{"formula": "orthorhombic PdPtCuAl", "sg": "Pmmm", "xc": "r2SCAN", "volume [Å³ per atom]": 13.7}
{"formula": "trigonal LiLaSTe", "sg": "P3m1", "xc": "MACE-MPA-0 (machine-learned potential)", "volume [Å³ per atom]": 30.1}
{"formula": "rhombohedral CaSiF₆", "sg": "R3̄", "case": "+1% strain applied along the [0001] axis", "xc": "PBEsol", "remark": "doubtful: the pseudopotential, basis or grid may have caused an error", "volume [Å³ per atom]": 14.0}
{"formula": "HfGe", "sg": "Cmcm", "xc": "MACE-MPA-0 (machine-learned potential)", "volume [Å³ per atom]": 18.4}
{"formula": "CaₓCr₁₋ₓO (x = 0.75)", "sg": "Fm3̄m", "case": "random solid solution", "xc": "r2SCAN", "volume [Å³ per atom]": 13.0}
{"formula": "rhombohedral Bi₂ZnZrO₆", "sg": "R3", "xc": "r2SCAN", "volume [Å³ per atom]": 13.8}
{"formula": "rhombohedral LiRhSSe", "sg": "R3m", "xc": "N12", "volume [Å³ per atom]": 17.4}
{"formula": "MgSb4Te4", "sg": "R3m", "xc": "r2SCAN+rVV10", "volume [Å³ per atom]": 32.3}
{"formula": "tetragonal TaNbWMo", "sg": "I4/mmm", "case": "-0.5% isotropic strain within the (001) plane", "xc": "r2SCAN+SOC", "volume [Å³ per atom]": 16.6}
{"formula": "trigonal TlPmCdCl₆", "sg": "P3̄1c", "xc": "r2SCAN+rVV10", "volume [Å³ per atom]": 31.0}
{"formula": "monoclinic CeY₃Rh₄P₄", "sg": "C2", "case": "+2% isotropic strain within the (001) plane", "xc": "PET-OMat-S (machine-learned potential)", "volume [Å³ per atom]": 19.2}
{"formula": "orthorhombic MnFeAlB₂", "sg": "Amm2", "xc": "r2SCAN", "volume [Å³ per atom]": 9.2}
{"formula": "hexagonal HfZrNi₄Al₂", "sg": "P6̄m2", "xc": "r2SCAN", "volume [Å³ per atom]": 14.3}
{"formula": "AuBe5-type HfNi₅", "xc": "r2SCAN", "volume [Å³ per atom]": 12.0}
{"formula": "monoclinic SrMgF₄", "sg": "P2₁", "xc": "r2SCAN+D3", "volume [Å³ per atom]": 13.0, "lab value": "volume = 13.31 Å³/atom (298 K, diffraction)"}
{"formula": "trigonal ScGaWO₆", "sg": "P3̄1c", "xc": "HSE06", "volume [Å³ per atom]": 10.8}
{"formula": "B2Cl3I3", "sg": "P-6", "xc": "r2SCAN+D3(BJ)", "volume [Å³ per atom]": 35.0}
{"formula": "NiₓFe₁₋ₓTa₂O₆ (x = 0.75)", "sg": "P4₂/mnm", "case": "random solid solution", "xc": "r2SCAN+U", "volume [Å³ per atom]": 11.4}
{"formula": "B19 TiAu martensite", "case": "-1% isotropic strain within the (100) plane", "xc": "HSE06", "volume [Å³ per atom]": 16.7, "lab value": "unstrained TiAu (Pm-3m): volume = 17.23 Å³/atom (diffraction)"}
{"formula": "defect chalcopyrite HgIn2Te4", "sg": "I-4", "xc": "r2SCAN+rVV10", "volume [Å³ per atom]": 35.1, "lab value": "volume = 33.81 Å³/atom (diffraction)"}
{"formula": "tetragonal Nb₅Si₃", "sg": "I4/mcm", "case": "+3% strain applied along the [100] axis", "xc": "HSE06", "volume [Å³ per atom]": 16.2, "lab value": "unstrained Nb5Si3 (I4/mcm): volume = 16.03 Å³/atom (diffraction)"}
{"formula": "cubic MgPdPtCu", "sg": "F4̄3m", "xc": "r2SCAN", "volume [Å³ per atom]": 14.2}
{"formula": "Sc5BN6", "sg": "P2/m", "xc": "MACE-MPA-0 (machine-learned potential)", "volume [Å³ per atom]": 10.9}
{"formula": "monoclinic CsRbAu₂SSe", "sg": "Pm", "xc": "PET-MAD-S 1.6 (machine-learned potential)", "volume [Å³ per atom]": 37.0}